| Compound | Space group | lab value | Theory | Result |
|---|---|---|---|---|
| IrCd₂Na₃O₆ | C2/m | - | DFT-r2SCAN | largest spin moment within a sphere 0.86 μB |
| K3NaPd2F9 | P-3m1 | - | DFT-r2SCAN | largest spin moment within a sphere 0.89 μB |
| CrPaGe2O8 | I-4m2 | - | r²SCAN+U | largest spin moment within a sphere 2.58 μB |
| PdRh₉Fe₂ | P4/mmm | - | DFT-r2SCAN | largest spin moment within a sphere 3.37 μB |
| Al₆Mn | Cmcm | - | DFT-r2SCAN | largest spin moment within a sphere 1.63 μB |
| Co₁₂P₇ | P-6 | - | DFT-r2SCAN | largest spin moment within a sphere 1.11 μB |
| NiSrF₅ | C2/c | - | r²SCAN+U | largest spin moment within a sphere 0.90 μB; mean spin splitting in the top 1 eV of filled states 0.011 eV; mean spin splitting in the bottom 1 eV of empty states 0.001 eV; best other order less best altermagnet 0.0 meV per magnetic atom |
| ScGdO₃ | R-3 | - | DFT-r2SCAN | largest spin moment within a sphere 6.83 μB |
| VNaO₂ | C2/m | ordered moment 0.98 μB (powder, for V) | r²SCAN+U | largest spin moment within a sphere 1.52 μB |
| YScCmSbO7 | Imma | - | DFT-r2SCAN | largest spin moment within a sphere 6.40 μB; mean spin splitting in the top 1 eV of filled states 0.026 eV; mean spin splitting in the bottom 1 eV of empty states 0.032 eV; best other order less best altermagnet -0.1 meV per magnetic atom |
| PdCu₃Br₈ | C2/m | - | r²SCAN+U+rVV10 | largest spin moment within a sphere 0.48 μB |
| Bi₅Fe₂Hf₄ | P2/m | - | r²SCAN+rVV10 | largest spin moment within a sphere 1.47 μB |